According to DFT-r2SCAN, Y2InSn2 (P4/mbm, tetragonal) has an E_above_hull of 68 meV atom⁻¹, a cohesive energy of 4.09 eV per atom, a total density of states (TDOS) at E_F of 0.49 per eV per atom, a bare Sommerfeld coefficient of 5.75 mJ/(mol K²), a density of 6.53 g/cm³ and a ΔE_f with SOC of -0.658 eV per atom.

According to DFT-r2SCAN, Ba8InAl2 (Immm) has an E_above_hull of 66 meV atom⁻¹, a cohesive energy of 2.51 eV per atom, a total density of states (TDOS) at E_F of 0.48 per eV per atom, a bare Sommerfeld coefficient of 12.4 mJ/(mol K²) and a density of 4.41 g/cm³.

At the DFT-r2SCAN level, La4RuGe (C2/c, monoclinic) shows an E_above_hull of 73 meV atom⁻¹, a cohesive energy of 4.82 eV per atom, a total density of states (TDOS) at E_F of 0.70 per eV per atom, a bare Sommerfeld coefficient of 9.96 mJ/(mol K²) and a density of 6.79 g/cm³.

According to DFT-r2SCAN, ScZr2Sb2 (P4/mbm, tetragonal) has an E_above_hull of 83 meV atom⁻¹, a cohesive energy of 4.91 eV per atom, a total density of states (TDOS) at E_F of 0.51 per eV per atom, a bare Sommerfeld coefficient of 6.00 mJ/(mol K²), a density of 6.80 g/cm³ and a ΔE_f with SOC of -0.812 eV per atom.

According to DFT-r2SCAN, Ti6Sn2C (P-3m1) has an E_above_hull of 7 meV atom⁻¹, a cohesive energy of 5.23 eV per atom, a total density of states (TDOS) at E_F of 0.57 per eV per atom, a bare Sommerfeld coefficient of 12.15 mJ/(mol K²), a density of 6.01 g/cm³ and a ΔE_f with SOC of -0.540 eV per atom.

According to DFT-r2SCAN, Ca3Mg7Sn4 (C2/m, monoclinic) has an E_above_hull of 52 meV atom⁻¹, a cohesive energy of 2.66 eV per atom, a total density of states (TDOS) at E_F of 0.31 per eV per atom, a bare Sommerfeld coefficient of 10.2 mJ/(mol K²), a density of 3.52 g/cm³ and a ΔE_f with SOC of -0.423 eV per atom.

At the r2SCAN+rVV10 level, RbAmS4 (P4/nbm, tetragonal) shows an E_above_hull of 2 meV atom⁻¹, a cohesive energy of 3.91 eV per atom, a total density of states (TDOS) at E_F of 0.46 per eV per atom, a bare Sommerfeld coefficient of 6.48 mJ/(mol K²), a density of 5.15 g/cm³ and a ΔE_f with SOC of -1.305 eV per atom.

According to DFT-r2SCAN, Ti2Mn5FeB2 (P4/mbm, tetragonal) has an E_above_hull of 94 meV atom⁻¹, a cohesive energy of 4.55 eV per atom, a total density of states (TDOS) at E_F of 0.39 per eV per atom, a bare Sommerfeld coefficient of 9.2 mJ/(mol K²) and a density of 6.33 g/cm³.

According to r2SCAN+rVV10, AuBiSb (P2_13, cubic) has an E_above_hull of 0.0 meV atom⁻¹, a cohesive energy of 3.08 eV per atom, a total density of states (TDOS) at E_F of 0.45 per eV per atom, a bare Sommerfeld coefficient of 3.18 mJ/(mol K²), a density of 11.07 g/cm³ and a ΔE_f with SOC of -0.023 eV per atom.

According to DFT-r2SCAN, Sr2CaSbO6 (P2_1/c, monoclinic) has an E_above_hull of 45 meV atom⁻¹, a cohesive energy of 5.05 eV per atom, a total density of states (TDOS) at E_F of 0.44 per eV per atom, a bare Sommerfeld coefficient of 10.3 mJ/(mol K²), a density of 5.02 g/cm³ and a ΔE_f with SOC of -2.524 eV per atom.

According to DFT-r2SCAN, Zr2Ga2Al (Fdd2, orthorhombic) has an E_above_hull of 0.0 meV atom⁻¹, a cohesive energy of 4.81 eV per atom, a total density of states (TDOS) at E_F of 0.52 per eV per atom, a bare Sommerfeld coefficient of 6.15 mJ/(mol K²) and a density of 6.41 g/cm³.

According to r2SCAN+rVV10, In12SnBi7 (R-3, rhombohedral) has an E_above_hull of 70 meV atom⁻¹, a cohesive energy of 2.61 eV per atom, a total density of states (TDOS) at E_F of 0.41 per eV per atom, a bare Sommerfeld coefficient of 19.4 mJ/(mol K²), a density of 8.58 g/cm³ and a ΔE_f with SOC of 0.030 eV per atom.

At the DFT-r2SCAN level, Pd8Te (I4/mmm, tetragonal) shows an E_above_hull of 12 meV atom⁻¹, a cohesive energy of 4.02 eV per atom, a total density of states (TDOS) at E_F of 0.99 per eV per atom, a bare Sommerfeld coefficient of 21.06 mJ/(mol K²), a density of 11.6 g/cm³ and a ΔE_f with SOC of -0.122 eV per atom.

At the DFT-r2SCAN level, CrMnB3 (Cmcm, orthorhombic) shows an E_above_hull of 0.0 meV atom⁻¹, a cohesive energy of 5.46 eV per atom, a total density of states (TDOS) at E_F of 0.34 per eV per atom, a bare Sommerfeld coefficient of 4.05 mJ/(mol K²) and a density of 5.78 g/cm³.

According to DFT-r2SCAN, La2Ir4AlSn3 (P-4m2) has an E_above_hull of 89 meV atom⁻¹, a cohesive energy of 5.70 eV per atom, a total density of states (TDOS) at E_F of 0.67 per eV per atom, a bare Sommerfeld coefficient of 15.8 mJ/(mol K²), a density of 11.18 g/cm³ and a ΔE_f with SOC of -0.713 eV per atom.

When Sr2RhO4 (I41/acd) is measured, the Sommerfeld coefficient is 17.71 mJ/(mol K²) (from 1.5 to 7 K, from the heat capacity, on a single crystal). According to DFT-r2SCAN, Sr2RhO4 (I4_1/acd, tetragonal) has an E_above_hull of 0.0 meV atom⁻¹, a cohesive energy of 5.13 eV per atom, a total density of states (TDOS) at E_F of 0.37 per eV per atom, a bare Sommerfeld coefficient of 6.09 mJ/(mol K²) and a density of 5.93 g/cm³.